Calculated properties

According to GGA-PBEsol, D022 VPt3 has a D(E) averaged from about 0.2 eV below to about 0.2 eV above E_F of 0.933 states/eV per atom, an average electron speed at the Fermi level of 3.084 10⁵ m/s, a spin polarisation in the vicinity of the Fermi level of 26.80 % and a highest spin moment of any atom of 0.506 μ_B. Measurements on VPt3 (phase not stated) find an ordered moment of 1 μB (for V, 1.7 K, atomically ordered).

At the r2SCAN+rVV10 level, Bi2SbTe3 (P-3m1) shows a percentage of solar radiation absorbed by an opaque slab of 37 %, a light transmittance τ_v of a 10 nm layer of 6 %, a hyperbolic bandwidth of 0.00 eV and an average imaginary part of the interband relative permittivity (800–2500 nm) of 19.

According to r²SCAN, tetragonal La2MgAu4Zn3 (P-4m2) has a D(E_F) with spin-orbit interaction of 0.66 per eV per atom.

According to r²SCAN, rhombohedral CaGa2Sb2O7 (R32) has a density of 4.67 g/cm^3, a decomposition energy (negative if stable) of 56 meV/atom and a cohesive energy E_c of 4.72 eV per atom.

At the r2SCAN+D3(BJ)-ATM level, tetragonal ZrAu4 (I4/mmm) (remark: doubtful: a reported test of magnetic order or of stability may not show what is said of it) shows a D(E) averaged from about 0.4 eV below to about 0.4 eV above E_F of 0.468 states/eV per atom.

At the r2SCAN, from the optical spectrum level, α-molybdenum disilicide (I4/mmm) shows a plasma frequency of the Drude term of 2.31 eV.

According to r2SCAN with HSE06 band edges, the CoV/ZrO2 interface (remark: a learned potential made the glass; doubtful) has a p-SBH of 3.80 eV.

At the r²SCAN level, cubic NiInSn (F-43m) shows a Re(ε) at 633 nm of 13 and an Im(ε) at 633 nm of 20.

According to GGA-PBEsol, a (010)-oriented surface of monoclinic Ca6S5 (C2/m) (11.9-Å-thick slab) has a surface electron affinity χ of 2.61 eV.

At the r²SCAN level, orthorhombic TiNb2Si6 (C222) shows an imaginary part of the interband dielectric function at 3 eV of 19 and an imaginary part of the interband dielectric function at 5 eV of 20.

According to GFN1-xTB (tight binding), orthorhombic BN (boron nitride) (Fmm2) (shear strain of +4.5% between the [001] and [100] directions) has a lowest Γ-point phonon frequency excluding acoustic modes (imaginary reported as negative) of 634.9 1/cm.

At the r2SCAN+U level, trigonal Mn2ScO6 (P-31m) shows a Sc NQCC (absolute value) of 5.20 MHz, a position of the highest-frequency peak in the scandium NQR spectrum of 1.11 MHz, a V_zz at the O nucleus of -4.73 ×10²¹ V/m², an electric field gradient asymmetry η at the oxygen nucleus of 0.35, an O NQCC (absolute value) of 2.93 MHz and a position of the highest-frequency peak in the oxygen NQR spectrum of 0.858 MHz.

At the r2SCAN+rVV10 level, K2AgNbTe4 (Fddd) shows a theoretical energy band gap of 1.32 eV.

At the GGA-PBEsol level, C-type lutetium pyrosilicate shows a G_VRH of 65.49 GPa, a Young's modulus (Voigt–Reuss–Hill average) of 172.1 GPa, a Hill-averaged Poisson ratio of 0.314, a polycrystalline P-wave velocity of 6.223 km s⁻¹ and an isotropic aggregate V_S of 3.243 km s⁻¹. In the lab, it shows a Young's modulus of 198 GPa (beta (type C), ceramic, 300 K, nanoindentation).

According to r²SCAN, trigonal Nb4V2Mo3 (P-3m1) (remark: metallic, and in good metals electrons carry most of the heat) has an electronic thermal conductivity from the Wiedemann–Franz law at 300 K of 44 W/(m·K), a Pugh ratio (K/G) of 3.03, a longitudinal wave velocity of 5.59 km s⁻¹, a transverse speed of sound of 2.68 km s⁻¹, an average sound speed v_avg of 3.01 km s⁻¹, a Θ_D of 354 K and an amorphous limit of the lattice thermal conductivity of 0.95 W/(m·K).

According to HSE, monoclinic Ga2Al3P5 (Cm) has a density of 3.053 g/cm^3, an average nearest-neighbor distance of 2.366 Å, an a of 12.82 Å, a cell length b of 3.865 Å, a unit-cell parameter c of 9.467 Å and a conventional unit cell angle β of 119.5 deg.

At the HSE06 with spin–orbit coupling level, electrons as charge carriers in boron subarsenide (B6As) shows a Seebeck coefficient (1e+18 cm⁻³ doping, 300 K) of -477 uV/K, a Seebeck coefficient (1e+19 cm⁻³ doping, 300 K) of -282 uV/K, a Seebeck coefficient (1e+20 cm⁻³ doping, 300 K) of -112 uV/K and a Seebeck coefficient (1e+21 cm⁻³ doping, 300 K) of -32 uV/K.

According to r²SCAN, the Pt3Cu/HfO2 interface (remark: a learned potential made the glass) has a metal work function after separation from the dielectric of 4.98 eV and a W_sep (unrelaxed) of 1.70 J m-2.

At the r²SCAN level, rhombohedral Sr5MgAl2(BO3)6 (R-3) shows a density of 4.15 g/cm^3, a decomposition energy (negative if stable) of 39 meV/atom and a cohesive energy E_c of 6.34 eV per atom.

At the PBEsol with spin–orbit coupling level, TaSiAs (P4/nmm) shows a SC transition temperature (mu star = 0.10) of 0.00 K and a SC transition temperature (mu star = 0.16) of 0.00 K.

According to r2SCAN+rVV10, monoclinic Hg2SBrCl (C2/m) has a b-axis hole effective mass of 0.68 mₑ, a hole effective mass at 3° from the normal to the ab plane of 2.0 mₑ and a hole band mass in a direction inclined at 3° to [100] of 3.1 mₑ.

According to r2SCAN+rVV10, monoclinic Cu2Ga2Se7Cl8 (C2/c) has a hole DOS mass m_dh of 5.3 mₑ, an effective density of states at the valence band edge at 300 K of 3e+20 per cm³ and an energy separation ΔE to the next valence band of 0.00 eV.

At the r2SCAN+U shifted to the HSE06 gap level, trigonal KSrVF6 (P-31c) shows a n_⊥c (λ = 589 nm) of 1.44 and a refractive index n in the crystallographic c direction at λ = 589 nm of 1.40.

According to mBEEF, rhombohedral LiSbO3 (lithium antimonate) (R-3c) has a volume per atom of 10.3 Å3/atom. Experiment gives LiSbO3 (Pnna) a volume of 10.78 Å³/atom (diffraction).

According to HSE06 with spin-orbit coupling where it matters, averaged at 300 K, RaTe (Fm-3m) has a direction-averaged hole mass from HSE06 of 0.59 mₑ.

At the HSE level, Sc3Sb2S (Immm) (on the lattice of Sc3As2S) (remark: without LO-TO splitting) shows a highest Γ-point phonon frequency of 357 1/cm.

At the r2SCAN+rVV10 level, monoclinic YbYCl6 (C2) shows a magnetic moment per atom of 0.00 Bohr magnetons per atom.

According to r²SCAN, tetragonal Fe3Co4Ir (P4/mmm) has a perceptual lightness L* of 79, an a* of 2, a colour coordinate b* of 3 and a chroma (C*_ab) of 4.

According to r²SCAN, tetragonal ScCuGa5 (P4/mmm) has a volume per atom of 16.6 Å3/atom.

At the r²SCAN level, triclinic PuRuF6 (P-1) shows a nearest-neighbour Ru–F distance of 1.98 Å and a nearest-neighbour Pu–F distance of 2.28 Å.

At the r²SCAN level, monoclinic MgV4Se8 (C2/m) shows a magnetic moment per atom of 0.46 Bohr magnetons per atom.

At the r²SCAN level, tetragonal Na5GdMo4O16 (I4_1/a) shows a ΔE_hull of 0.0 meV/atom, a cohesive energy E_c of 5.39 eV per atom and a density of 4.08 g/cm^3.